First-principles data

1. Cu4NiO5 in I4/m: r2SCAN calculated energy band gap 0.13 eV
2. CaMg2As2 in P-3m1, at 4 GPa: LAK calculated energy band gap 1.83 eV
3. cubic double perovskite Rb2NaBiF6: G0W0 with spin-orbit coupling calculated energy band gap 7.57 eV
4. ThPb in I41/amd: r2SCAN+rVV10 calculated energy band gap 0.00 eV
5. LaTaON2 in Ima2: HSE06 calculated energy band gap 2.14 eV [measured: LaTaON2 (monoclinic perovskite, C2/m): band gap 1.95 eV (powder, UV-vis diffuse reflectance)]
6. PbSnF6 in R-3: HSE06 calculated energy band gap 6.72 eV
7. PdSb2 in Pa-3: LDA (VWN) calculated energy band gap 0.00 eV [measured: band gap 0 eV (a metal, no gap)]
8. LiSrAs in P-62m: PBE calculated energy band gap 1.26 eV
9. half-Heusler ScAuSn in F-43m: GW (G₀W₀@PBE) calculated energy band gap 0.17 eV
10. ordered Sn0.5Si0.5O2 in I-4: PBE calculated energy band gap 3.22 eV
11. zincblende AlP in F-43m, at 6 GPa: r2SCAN+D3(BJ) calculated energy band gap 1.81 eV [measured: AlP (F-43m) at ambient pressure: band gap 2.52 eV (0 K, indirect)]
12. alpha-Ge, -1.5% biaxial strain in the (001) plane: PBE calculated energy band gap 0.00 eV
13. cubic SrSnO3: GW (G₀W₀@LDA) calculated energy band gap 3.22 eV [measured: SrSnO3 (orthorhombic, Pnma): optical gap 3.88 eV (powder, UV-Vis reflectance)]
14. RbBeAs in P63/mmc: HSE06 calculated energy band gap 1.45 eV
15. Sr2CuAsS in P63/mmc: HSE06 calculated energy band gap 0.95 eV
16. cubic BP, at 10 GPa: GW (G₀W₀@PBE) calculated energy band gap 1.83 eV [measured: BP (F-43m) at ambient pressure: band gap 2.0 eV (298 K)]
17. Ti5Sn2S12 in C2/m: HSE06 calculated energy band gap 0.00 eV
18. α-GeTe in R3m: HSE06 calculated energy band gap 0.72 eV [measured: optical gap 0.8 eV (crystalline, approximate absorption edge, probably Burstein-shifted above the true gap)]
19. NaCrPO4 in P42/m: r2SCAN+U calculated energy band gap 3.01 eV
20. Mg3Sb2 in P-3m1, -1% uniaxial strain along [11-20]: HSE06@PBE calculated energy band gap 0.54 eV [measured: unstrained Mg3Sb2 (P-3m1): band gap 0.82 eV (0 K)]
21. SrHfF6 in Fm-3m: HSE06 calculated energy band gap 9.28 eV
22. Li3CaSiN3 in P-1: HSE06 calculated energy band gap 3.98 eV
23. Na2O in Fm-3m: LDA (VWN) calculated energy band gap 1.91 eV
24. Hf2SnS3Se3, two-dimensional structure: LDA calculated energy band gap 0.55 eV
25. Li3Si in Pm-3m: r2SCAN calculated energy band gap 0.00 eV
26. Ac2MgVO6 in Pmna: r2SCAN+U calculated energy band gap 1.38 eV
27. KGeCl5 in P4/m: r2SCAN+rVV10 calculated energy band gap 1.86 eV
28. rocksalt LaSe in Fm-3m, +0.5% biaxial strain in the (001) plane: PBE calculated energy band gap 0.00 eV [measured: unstrained LaSe (NaCl type, Fm-3m): band gap 0 eV (a metal, no gap)]
29. AuBr in P42/ncm: GW (G₀W₀@PBE) calculated energy band gap 2.59 eV
30. SnCl3 in P312: HSE06 calculated energy band gap 1.91 eV
31. Zr2GeSb3 in P-4m2: r2SCAN calculated energy band gap 0.00 eV
32. KGd5S6 in C2/m: r2SCAN calculated energy band gap 0.00 eV